Computed values

With r2SCAN with spin–orbit coupling, we obtain for La2CoNiC (P4/mmm) an orbital moments (spins along c, Co) of 0.058 μB, an orbital moments (spins along a, Co) of 0.048 μB and an orbital moments (spins along a, Ni) of 0.019 μB.
Calculations on Sc₅GeBi₄ (I4/m, #87) with r2SCAN+rVV10 yield a unscreened plasma energy of free electrons of 3.13 eV, a lowest plasmon of 15.41 eV, an interband onset of 0.35 eV, a sunlight absorbed by an opaque piece of 53 %, a daylight through a 10 nm film of 29 % and a width of hyperbolic range of 0.00 eV.
With PET-MAD-S 1.6 (machine-learned potential), we obtain for Zr₂PdBi₃ (P-4m2, #115) a volume of 24.3 Å³ per atom.
Calculations on In (I4/mmm) (-2% uniaxial strain along [001]) with PBEsol+D3(BJ) yield a density of states within about 0.2 eV of the Fermi level of 0.431 states/eV per atom, a mean Fermi velocity of 15.43 10⁵ m/s, a Drude plasma energy (mean over directions) of 11.16 eV, a Drude plasma energy (in the basal plane) of 11.13 eV, a Drude plasma energy (along c) of 11.21 eV and a resistivity times mean free path, ρλ (mean over directions) of 6.471 10⁻¹⁶ Ω m². When unstrained In (I4/mmm) is measured, the plasma energy is 10.9 eV (unrestricted Drude plus two-Lorentz fit).